First-principles data

r2SCAN predicts that ZnLi$_{4}$PF$_{3}$ in Cmcm, No. 63 has a net moment of 0.00 μB per atom.
Boltzmann equation in PET-MAD, on a structure that the potential relaxed and DFT didn't gives InBiO$_{4}$ in Cmmm, No. 65 (temperature: 300) a share of the lattice thermal conductivity that is tunnelling between modes at 300 K by the Boltzmann equation in a learned potential of 1 %, a share of the heat-carrying phonons' scattering that is by four-phonon collisions at 300 K by the Boltzmann equation in a learned potential of 9 % and a free path beyond which half of the heat is carried at 300 K by the Boltzmann equation in a learned potential of 44.2 nm.
PBE gives neutral V$_{\mathrm{N}}$ in Nb$_{2}$CN in R-3m, No. 166 (simulation box of 28 atoms) a density of states within about 0.4 eV of the Fermi level of 0.336 states/eV per atom.
PET-OMAD-S (machine-learned potential) predicts that WC-type VN in P-6m2, No. 187 has an elastic constant C44 of 244.7 GPa, a Poisson's ratio (Hill average) of 0.175, a longitudinal speed of sound in a polycrystal of 10.05 km/s, a transverse speed of sound in a polycrystal of 6.306 km/s and an elastic Debye temperature of 1020 K. In experiments on VN (Fm-3m), the Poisson's ratio is 0.256 (film, VRH average of measured elastic constants). In experiments on VN (NaCl type, Fm-3m), the Debye temperature is 527 K (298 K, diffraction, X-ray Debye-Waller factors).
r2SCAN predicts that CuBa$_{2}$O$_{2}$F$_{2}$ in I4/mmm, No. 139 has a largest atomic moment of 0.49 μB, a magnetisation of 0.00 T and a lead of parallel spins over the best other order of -62 meV per magnetic atom.
r2SCAN+D4 predicts that Ti3Te2 in I4/mmm has a largest atomic moment of 0.95 μB, a magnetisation of 0.00 T, a size of the spin polarisation at Fermi level of 0.0 % and a lead of parallel spins over the best other order of -48 meV per magnetic atom.
GLLB-SC predicts that AlSrGeH in P3m1, No. 156 (+2% (0001) biaxial strain, out-of-plane dimension fixed) has a mean electron mass of 0.24 electron masses.
optB86b-vdW predicts that ordered Sc$_{0.5}$Ga$_{0.5}$N in R-3m, No. 166 has a calculated band gap of 1.45 eV.